SrPd2As2 (I4/mmm): calculated and measured properties

Lattice constant c
- expt.: 10.179 Å
- expt.: 10.167 Å (ThCr2Si2-type, collapsed tetragonal, powder XRD)
- calculated, DFT (r2SCAN): 10.32 Å
- calculated, DFT (LDA): 10.14 Å
- calculated, DFT-PBEsol: 10.22 Å
- calculated, DFT-PBE: 10.37 Å

Resistivity at 300 K
- expt.: 20 μΩ cm (in the basal plane, 300 K, four-probe ac)
- calculated, DFT (r2SCAN): 29.99 μΩ cm
- calculated, DFT-PBEsol: 28.44 μΩ cm

Superconducting temperature
- expt.: 0.92 K (ThCr2Si2 type, collapsed tetragonal)
- calculated, r2SCAN, by McMillan's formula: 1.7 K
- calculated, anisotropic Eliashberg theory in PBEsol: 2 K
- calculated, r2SCAN, by Allen and Dynes formula: 1.8 K
- calculated, DFT (r2SCAN): 1.5 K
- calculated, isotropic Eliashberg theory in PBEsol: 1.6 K

Debye temperature
- expt.: 298 K (ThCr2Si2-type, collapsed tetragonal, single crystal, calorimetric, low-temperature heat capacity)
- calculated, DFT (r2SCAN): 275 K
- calculated, DFT-PBEsol: 273.8 K
- calculated, PET-OMAD-S (machine-learned potential): 255.6 K

Lattice constant a
- expt.: 4.376 Å (ThCr2Si2-type, collapsed tetragonal, powder XRD)
- calculated, DFT (r2SCAN): 4.395 Å
- calculated, DFT-PBE: 4.441 Å
- calculated, DFT-PBEsol: 4.36 Å
- calculated, DFT (LDA): 4.323 Å

Electron-phonon coupling
- expt.: 0.443 (by McMillan's formula, inverted McMillan formula from Tc and the Debye temperature)
- calculated, DFT (r2SCAN): 0.63
- calculated, linear response in PBEsol: 0.65

Band gap
- expt.: 0 eV (ThCr2Si2 type, collapsed tetragonal, a metal, no gap)
- calculated, HSE12s: 0.00 eV
- calculated, TPSS: 0.00 eV
- calculated, optB88-vdW: 0.00 eV
- calculated, hybrid DFT (HSE06): 0.00 eV
- calculated, DFT-PBE: 0.00 eV
- calculated, SCAN: 0.00 eV
- calculated, PBEsol+SOC: 0.00 eV
- calculated, HSE06 with spin-orbit coupling: 0.00 eV
- calculated, DFT (LDA): 0.00 eV
- calculated, OFR2: 0.00 eV
- calculated, revTPSS: 0.00 eV
- calculated, revPBE: 0.00 eV
- calculated, DFT-PBEsol: 0.00 eV
- calculated, DFT (r2SCAN): 0.00 eV

Heat capacity at 300 K
- expt.: 124 J/(mol K) (heat capacity, 300 K, relaxation calorimetry)
- calculated, PET-OMAD-S (machine-learned potential): 125.1 J/(K mol SrPd2As2)
- calculated, DFT-PBEsol: 126.3 J/(K mol SrPd2As2)
- calculated, DFT (r2SCAN): 127.2 J/(K mol SrPd2As2)